First-principles data

r2SCAN meta-GGA run on Rb2HPO3 [#62] finished: energy above hull = 0.0 meV/atom, cohesive energy = 4.27 eV/atom, density = 3.30 g/cm³
r2SCAN meta-GGA run on Be2(BO3)Br [#167] finished: calculated band gap = 5.59 eV
r2SCAN meta-GGA run on Fe3Co2 [I4/mmm] finished: formation energy = -0.19 eV/atom
r²SCAN+rVV10 run on RbKUS4 (rubidium potassium uranium sulfide) [#63] finished: formation energy = -1.47 eV/atom
HSE06 hybrid DFT run on Bi(NO3)3 [#14] finished: calculated least direct gap = 5.11 eV, calculated band gap with spin-orbit coupling = 4.56 eV, calculated least direct gap with spin-orbit coupling = 4.58 eV
r2SCAN meta-GGA run on Sc3Mg4Au4 intermetallic [#71] finished: mean Bader basin volume (Sc) = 12.4 Å³, mean Bader basin volume (Mg) = 7.5 Å³, mean Bader basin volume (Au) = 38.9 Å³
r²SCAN+SOC run on Cs2VIBr5 [#107] finished: orbital moments (spins along b, V) = -0.018 μB, orbital moments (spins along b, I) = 0.009 μB, orbital moments (spins along c, V) = -0.062 μB, orbital moments (spins along c, I) = 0.015 μB
HSE06+SOC run on ScTaO4 [C2/c], electrons finished: highest power factor over relaxation time (with a coefficient of at least 100 microvolt per K, 300 K) = 13 ×10¹⁰ W/(m K² s)
r²SCAN+D3(BJ) run on TiAsSe4 [P2/m], on the lattice of TiAsS4 finished: reflectance at 589 nm = 39.67 %, refractive index at 589 nm = 3.400, extinction coefficient at 589 nm = 1.784, refractive index at 193 nm = 0.930, extinction coefficient at 193 nm = 2.433
r2SCAN meta-GGA run on RhZn2In intermetallic [#119] finished: unscreened plasma energy of free electrons = 5.23 eV, least unscreened plasma energy over polarisations = 4.42 eV, lowest plasmon = 14.06 eV, sunlight absorbed by an opaque piece = 47 %, daylight through a 10 nm film = 25 %, width of hyperbolic range = 0.00 eV
r²SCAN+rVV10 run on Pm-3m ScAl3(110) on P-4m2 AlInAs2(112) [zincblende (110)] finished: shortest distance across = 2.64 Å, interface dipole = -1.07 eV
r2SCAN meta-GGA run on BaCaCuO3 (barium calcium copper oxide) [#12], 300 K finished: lattice thermal conductivity (a) = 4.2 W/(m K), lattice thermal conductivity (b) = 5.1 W/(m K), lattice thermal conductivity (c) = 3.2 W/(m K)
PET-MAD-S 1.6+D3(BJ) (machine-learned potential) run on Br [#14] (remark: doubtful: it relaxed to a cell whose proportions differ from the given one's by over 8%; without LO-TO splitting) finished: highest zone-center phonon frequency = 263 cm-1; vs experimental value: Br (Cmce): highest zone-centre phonon = 301 cm⁻¹ (Raman spectroscopy)
r2SCAN meta-GGA run on LaPdAuIn2 intermetallic [#129] finished: formation energy = -0.72 eV/atom
r2SCAN meta-GGA run on Ba3Cr2S6 (barium chromium sulfide) [#167], 600 K finished: frequency below which heat is carried (50%) = 45 cm-1, frequency below which heat is carried (90%) = 189 cm-1
r2SCAN meta-GGA run on Sr2MnInS5 (strontium manganese indium sulfide) [#36] finished: largest spin moment within a sphere = 3.83 μB, best other order less best altermagnet = -12 meV per magnetic atom
PBEsol+DMFT run on Nb3Pd intermetallic [#123] finished: largest lasting moment of a d shell in the paramagnet = 0.141 μB, largest instantaneous moment of a d shell = 1.764 μB, mass enhancement of the quasiparticles = 1.133
r2SCAN meta-GGA run on LaBiO3 (lanthanum bismuth oxide) [#148] finished: mean phonon frequency (La) = 133 cm-1, mean phonon frequency (Bi) = 105 cm-1, mean phonon frequency (O) = 326 cm-1
r2SCAN meta-GGA run on Ba2SrAu intermetallic [#123] finished: volume = 45.5 Å³/atom
r2SCAN meta-GGA run on B1 TaC(001), 11.1-Å-thick slab finished: work function = 3.57 eV; vs experimental value: work function = 4.3 eV ((001) face, experiment quoted from Aizawa)
r2SCAN meta-GGA run on Ba2Mg3Ag2 intermetallic [#12] finished: site moments (Ba) = 0.03 μB
r²SCAN+rVV10 run on KVO2(SO4)·3H2O [#4] finished: bulk modulus = 39 GPa
r2SCAN meta-GGA run on BaCaBiPO6 [#146] finished: lowest optical phonon at the zone centre (negative if imaginary) = 117.8 cm⁻¹, mean electronic relative permittivity = 4.752, long-wavelength refractive index (mean over directions) = 2.180, birefringence (extraordinary less ordinary index) = -0.085
r²SCAN+SOC run on Na2UTiO6 (sodium uranium titanium oxide) [#146] finished: valence spin splitting = 280 meV, conduction spin splitting = 10 meV, conduction spin splitting coefficient α = 0.05 eV Å
r2SCAN meta-GGA run on CaIr6Ga12 [R-3m] finished: reflectance (450 nm) = 47 %, reflectance (550 nm) = 47 %, reflectance (633 nm) = 48 %, reflectance (650 nm) = 48 %
r²SCAN+U run on beta-Mn2V2O7 [#12] finished: mean Bader basin volume (Mn) = 10.3 Å³, mean Bader basin volume (V) = 7.2 Å³, mean Bader basin volume (O) = 15.0 Å³
r²SCAN+SOC run on ZnSiP [#12], hole carriers (remark: The undoped crystal's own electrons and holes change the coefficient by 10 μV/K or more up to 10¹⁹ per cm³ at 300 K, up to 10²⁰ at 600 K and up to 10²⁰ at 900 K, and the second set's often at heavier doping and lower temperature too. Those values, of which some even have their sign reversed, hang on the overlap, and on giving electrons and holes the same relaxation time. r2SCAN can close a real gap. HSE06 gives these bands a gap of 0.37 eV) finished: Seebeck coefficient at 600 K (doping 1e+18 per cm³) = -17 μV/K, Seebeck coefficient at 600 K (doping 1e+19 per cm³) = 18 μV/K, Seebeck coefficient at 600 K (doping 1e+20 per cm³) = 105 μV/K, Seebeck coefficient at 600 K (doping 1e+21 per cm³) = 52 μV/K
r²SCAN+rVV10 run on P3221 SiO2(10-10) on Pna21 MgSiN2(010) finished: shortest distance across = 1.68 Å
r2SCAN meta-GGA run on Cu3FeSe4 (copper iron selenide) [#215] finished: bulk modulus = 35 GPa
r2SCAN meta-GGA run on CeBi2NpO8 (cerium bismuth neptunium oxide) [#2] finished: energy above hull = 75 meV/atom, cohesive energy = 5.41 eV/atom, density = 9.09 g/cm³, formation energy with spin-orbit coupling = -2.378 eV/atom
r2SCAN meta-GGA run on Ba5Sr2Ca5 intermetallic [#12], K replacing Sr, site fraction 1/6 finished: density of states within about 0.4 eV of the Fermi level = 1.391 states/eV per atom
r²SCAN with HSE06 band edges run on FrSc(SeO4)2 [#147], Mg replacing Sc (remark: further charges may be stable) finished: emission width at 300 K (electron capture at charge 0) = 0.76 eV